MS2 run on Ga₂ScInN₄ (P4mm) finished: calculated smallest direct gap = 1.301 eV
MS2 run on Be2C (Fm-3m), +1.5% biaxial strain in the (001) plane finished: calculated smallest direct gap = 4.365 eV
PBE run on tetragonal CsAuCl3 perovskite (I4/mmm) finished: calculated smallest direct gap = 0.585 eV
GW (G₀W₀@PBE) run on rock-salt MgS (Fm-3m), at 10 GPa finished: calculated smallest direct gap = 6.198 eV
B3LYP run on carbon dioxide (CO₂) (P6₂22) finished: calculated smallest direct gap = 8.870 eV
PBE0@PBE run on potassium tetrachloropalladate(II) (K₂PdCl₄) (P4/mmm) finished: calculated smallest direct gap = 3.866 eV [measured: optical gap = 1.83 eV (single crystal, 8 K, optical absorption)]
GW (G₀W₀@LDA) run on lead selenide (PbSe) (Fm3̄m), lattice fixed to that of BaSe finished: calculated smallest direct gap = 0.998 eV [measured: unstrained PbSe (rocksalt, Fm-3m): smallest direct gap = 0.29 eV (300 K, direct)]
GLLB-SC run on ScCuS₂ (P3m1), +1.6% [0001] uniaxial strain, lateral dimensions fixed finished: calculated smallest direct gap = 2.894 eV [measured: unstrained ScCuS2 (P3m1): smallest direct gap = 2.3 eV (optical absorption)]